{"formula": "MgSnPSb", "sg": "I2₁2₁2₁", "xc": "PET-OMAD-S (machine-learned potential)", "lowest zone-centre optic mode frequency (negative when imaginary) [cm^-1]": 56.52, "mean coefficient of linear thermal expansion at T = 300 K [×10⁻⁶ K⁻¹]": 0.098, "Gruneisen gamma at 300 K": 0.010, "constant-pressure heat capacity (Cp) at 300 K [J/(mol K)]": 92.56, "entropy (298.15 K) [J/(mol K)]": 143.44}
{"formula": "BeCdSSe", "sg": "Pmm2", "xc": "r2SCAN", "lowest zone-centre optic mode frequency (negative when imaginary) [cm^-1]": 84.85, "mean coefficient of linear thermal expansion at T = 300 K [×10⁻⁶ K⁻¹]": 7.016, "Gruneisen gamma at 300 K": 0.843, "constant-pressure heat capacity (Cp) at 300 K [J/(mol K)]": 87.96, "entropy (298.15 K) [J/(mol K)]": 116.36}
{"formula": "TiSeTe", "sg": "F-43m", "xc": "PET-OMAD-S (machine-learned potential)", "lowest zone-centre optic mode frequency (negative when imaginary) [cm^-1]": 81.04, "mean coefficient of linear thermal expansion at T = 300 K [×10⁻⁶ K⁻¹]": 17.80, "Gruneisen gamma at 300 K": 1.463, "constant-pressure heat capacity (Cp) at 300 K [J/(mol K)]": 73.14, "entropy (298.15 K) [J/(mol K)]": 114.09}
{"formula": "hexagonal close-packed Pb", "case": "initial space group C2/m", "experimental value": "Pb (Fm-3m): Grüneisen parameter 2.65 (298 K, from compiled expansion); Pb (face-centered cubic, Fm-3m): heat capacity 26.9 J/(mol K); Pb (fcc, Fm-3m): linear thermal expansion coefficient 29 10⁻⁶/K (273 to 373 K), linear thermal expansion coefficient 29.3 10⁻⁶/K (293 K); Pb (phase not stated): linear thermal expansion coefficient 29 10⁻⁶/K (273 to 373 K, mean coefficient)", "xc": "LDA", "lowest zone-centre optic mode frequency (negative when imaginary) [cm^-1]": 27.49, "mean coefficient of linear thermal expansion at T = 300 K [×10⁻⁶ K⁻¹]": 24.58, "in-plane (⊥ c) coefficient of linear thermal expansion at 300 K [×10⁻⁶ K⁻¹]": 25.11, "α_c at 300 K [×10⁻⁶ K⁻¹]": 23.52, "Gruneisen gamma at 300 K": 2.735, "constant-pressure heat capacity (Cp) at 300 K [J/(mol K)]": 26.69}
{"formula": "Sr₂CaSe₃", "sg": "P3̄m1", "xc": "r2SCAN", "lowest zone-centre optic mode frequency (negative when imaginary) [cm^-1]": 79.95, "mean coefficient of linear thermal expansion at T = 300 K [×10⁻⁶ K⁻¹]": 13.95, "in-plane (⊥ c) coefficient of linear thermal expansion at 300 K [×10⁻⁶ K⁻¹]": 13.99, "α_c at 300 K [×10⁻⁶ K⁻¹]": 13.86, "Gruneisen gamma at 300 K": 1.442, "constant-pressure heat capacity (Cp) at 300 K [J/(mol K)]": 147.24}
{"formula": "MgHgSi₂As₄", "sg": "I4̄", "xc": "PBEsol", "lowest zone-centre optic mode frequency (negative when imaginary) [cm^-1]": 40.73, "mean coefficient of linear thermal expansion at T = 300 K [×10⁻⁶ K⁻¹]": 4.378, "Gruneisen gamma at 300 K": 0.537, "constant-pressure heat capacity (Cp) at 300 K [J/(mol K)]": 180.80, "entropy (298.15 K) [J/(mol K)]": 263.92}
{"formula": "Sr₂CuO₃", "sg": "Immm", "xc": "r2SCAN", "lowest zone-centre optic mode frequency (negative when imaginary) [cm^-1]": 120.0, "mean coefficient of linear thermal expansion at T = 300 K [×10⁻⁶ K⁻¹]": 11.70, "Gruneisen gamma at 300 K": 1.506, "constant-pressure heat capacity (Cp) at 300 K [J/(mol K)]": 131.70, "entropy (298.15 K) [J/(mol K)]": 146.58}
{"formula": "Sc2O2S", "sg": "P-3m1", "xc": "r2SCAN", "lowest zone-centre optic mode frequency (negative when imaginary) [cm^-1]": 197.1, "mean coefficient of linear thermal expansion at T = 300 K [×10⁻⁶ K⁻¹]": 8.719, "in-plane (⊥ c) coefficient of linear thermal expansion at 300 K [×10⁻⁶ K⁻¹]": 8.198, "α_c at 300 K [×10⁻⁶ K⁻¹]": 9.762, "Gruneisen gamma at 300 K": 1.599, "constant-pressure heat capacity (Cp) at 300 K [J/(mol K)]": 101.25}
{"formula": "MgPb₂SSe₂", "sg": "P3̄m1", "xc": "PBEsol", "lowest zone-centre optic mode frequency (negative when imaginary) [cm^-1]": 49.20, "mean coefficient of linear thermal expansion at T = 300 K [×10⁻⁶ K⁻¹]": 17.56, "in-plane (⊥ c) coefficient of linear thermal expansion at 300 K [×10⁻⁶ K⁻¹]": 15.95, "α_c at 300 K [×10⁻⁶ K⁻¹]": 20.79, "Gruneisen gamma at 300 K": 1.943, "constant-pressure heat capacity (Cp) at 300 K [J/(mol K)]": 149.40}
{"formula": "SnPtO₄", "sg": "P2/m", "xc": "PET-OMAD-S (machine-learned potential)", "lowest zone-centre optic mode frequency (negative when imaginary) [cm^-1]": 149.6, "mean coefficient of linear thermal expansion at T = 300 K [×10⁻⁶ K⁻¹]": 5.262, "Gruneisen gamma at 300 K": 1.192, "constant-pressure heat capacity (Cp) at 300 K [J/(mol K)]": 110.82, "entropy (298.15 K) [J/(mol K)]": 109.86}
{"formula": "CaNi2P2", "sg": "I4/mmm", "xc": "PBEsol", "lowest zone-centre optic mode frequency (negative when imaginary) [cm^-1]": 142.1, "mean coefficient of linear thermal expansion at T = 300 K [×10⁻⁶ K⁻¹]": 12.84, "Gruneisen gamma at 300 K": 1.865, "constant-pressure heat capacity (Cp) at 300 K [J/(mol K)]": 115.25, "entropy (298.15 K) [J/(mol K)]": 129.50}
{"formula": "Sc₂Se₃", "sg": "P2₁/m", "xc": "PET-OMAD-S (machine-learned potential)", "lowest zone-centre optic mode frequency (negative when imaginary) [cm^-1]": 61.93, "mean coefficient of linear thermal expansion at T = 300 K [×10⁻⁶ K⁻¹]": 12.34, "Gruneisen gamma at 300 K": 0.867, "constant-pressure heat capacity (Cp) at 300 K [J/(mol K)]": 118.85, "entropy (298.15 K) [J/(mol K)]": 174.00}
{"formula": "MoAs₂", "sg": "C2/m", "case": "5 GPa", "xc": "PBEsol", "lowest zone-centre optic mode frequency (negative when imaginary) [cm^-1]": 144.3, "mean coefficient of linear thermal expansion at T = 300 K [×10⁻⁶ K⁻¹]": 6.656, "Gruneisen gamma at 300 K": 1.489, "constant-pressure heat capacity (Cp) at 300 K [J/(mol K)]": 70.14, "entropy (298.15 K) [J/(mol K)]": 84.36}
{"formula": "Sc₂InAlN₄", "sg": "Cmmm", "xc": "PET-OMAD-S (machine-learned potential)", "lowest zone-centre optic mode frequency (negative when imaginary) [cm^-1]": 139.9, "mean coefficient of linear thermal expansion at T = 300 K [×10⁻⁶ K⁻¹]": 9.857, "Gruneisen gamma at 300 K": 1.978, "constant-pressure heat capacity (Cp) at 300 K [J/(mol K)]": 159.28, "entropy (298.15 K) [J/(mol K)]": 144.00}
{"formula": "Ti₂S", "sg": "P3̄m1", "experimental value": "Ti2S (η): linear thermal expansion coefficient 10.5 10⁻⁶/K (293 K)", "xc": "PET-OMAD-S (machine-learned potential)", "lowest zone-centre optic mode frequency (negative when imaginary) [cm^-1]": 210.4, "mean coefficient of linear thermal expansion at T = 300 K [×10⁻⁶ K⁻¹]": 9.025, "in-plane (⊥ c) coefficient of linear thermal expansion at 300 K [×10⁻⁶ K⁻¹]": 9.375, "α_c at 300 K [×10⁻⁶ K⁻¹]": 8.325, "Gruneisen gamma at 300 K": 1.438, "constant-pressure heat capacity (Cp) at 300 K [J/(mol K)]": 65.43}
{"formula": "TiPtSi", "sg": "Pnma", "xc": "PBEsol", "lowest zone-centre optic mode frequency (negative when imaginary) [cm^-1]": 78.58, "mean coefficient of linear thermal expansion at T = 300 K [×10⁻⁶ K⁻¹]": 7.561, "Gruneisen gamma at 300 K": 1.850, "constant-pressure heat capacity (Cp) at 300 K [J/(mol K)]": 67.02, "entropy (298.15 K) [J/(mol K)]": 80.07}
{"formula": "Ta₃Ru", "sg": "Pm3̄n", "xc": "r2SCAN", "lowest zone-centre optic mode frequency (negative when imaginary) [cm^-1]": 101.7, "mean coefficient of linear thermal expansion at T = 300 K [×10⁻⁶ K⁻¹]": 5.541, "Gruneisen gamma at 300 K": 1.708, "constant-pressure heat capacity (Cp) at 300 K [J/(mol K)]": 97.84, "entropy (298.15 K) [J/(mol K)]": 142.36}
{"formula": "Cu2Al3", "sg": "P-3m1", "xc": "PBEsol", "lowest zone-centre optic mode frequency (negative when imaginary) [cm^-1]": 124.3, "mean coefficient of linear thermal expansion at T = 300 K [×10⁻⁶ K⁻¹]": 14.70, "in-plane (⊥ c) coefficient of linear thermal expansion at 300 K [×10⁻⁶ K⁻¹]": 16.36, "α_c at 300 K [×10⁻⁶ K⁻¹]": 11.37, "Gruneisen gamma at 300 K": 1.892, "constant-pressure heat capacity (Cp) at 300 K [J/(mol K)]": 116.70}
{"formula": "Sr₃SiO", "sg": "Imma", "xc": "PBEsol", "lowest zone-centre optic mode frequency (negative when imaginary) [cm^-1]": 14.52, "mean coefficient of linear thermal expansion at T = 300 K [×10⁻⁶ K⁻¹]": 13.88, "Gruneisen gamma at 300 K": 1.373, "constant-pressure heat capacity (Cp) at 300 K [J/(mol K)]": 119.00, "entropy (298.15 K) [J/(mol K)]": 178.60}
{"formula": "Ti₃MgC", "sg": "Pm3̄m", "xc": "PET-OMAD-S (machine-learned potential)", "lowest zone-centre optic mode frequency (negative when imaginary) [cm^-1]": 215.6, "mean coefficient of linear thermal expansion at T = 300 K [×10⁻⁶ K⁻¹]": 7.200, "Gruneisen gamma at 300 K": 1.294, "constant-pressure heat capacity (Cp) at 300 K [J/(mol K)]": 104.25, "entropy (298.15 K) [J/(mol K)]": 108.10}
{"formula": "NbW₃", "sg": "Fm3̄m", "xc": "PBEsol", "lowest zone-centre optic mode frequency (negative when imaginary) [cm^-1]": 172.3, "mean coefficient of linear thermal expansion at T = 300 K [×10⁻⁶ K⁻¹]": 4.500, "Gruneisen gamma at 300 K": 1.594, "constant-pressure heat capacity (Cp) at 300 K [J/(mol K)]": 95.48, "entropy (298.15 K) [J/(mol K)]": 125.24}
{"formula": "monoclinic AlNbO4", "sg": "C2/m", "experimental value": "heat capacity 98.88 J/(mol K) (polycrystal, 273 K, DSC)", "xc": "PET-OMAD-S (machine-learned potential)", "lowest zone-centre optic mode frequency (negative when imaginary) [cm^-1]": 118.9, "mean coefficient of linear thermal expansion at T = 300 K [×10⁻⁶ K⁻¹]": 3.635, "Gruneisen gamma at 300 K": 0.778, "constant-pressure heat capacity (Cp) at 300 K [J/(mol K)]": 106.86, "entropy (298.15 K) [J/(mol K)]": 92.16}
{"formula": "A15 V₃Ni", "xc": "PET-OMAD-S (machine-learned potential)", "lowest zone-centre optic mode frequency (negative when imaginary) [cm^-1]": 173.7, "mean coefficient of linear thermal expansion at T = 300 K [×10⁻⁶ K⁻¹]": 8.377, "Gruneisen gamma at 300 K": 1.612, "constant-pressure heat capacity (Cp) at 300 K [J/(mol K)]": 93.00, "entropy (298.15 K) [J/(mol K)]": 108.44}
{"formula": "Hf₃Te", "sg": "Pm3̄n", "xc": "PBEsol", "lowest zone-centre optic mode frequency (negative when imaginary) [cm^-1]": 77.01, "mean coefficient of linear thermal expansion at T = 300 K [×10⁻⁶ K⁻¹]": 12.49, "Gruneisen gamma at 300 K": 2.188, "constant-pressure heat capacity (Cp) at 300 K [J/(mol K)]": 103.16, "entropy (298.15 K) [J/(mol K)]": 182.72}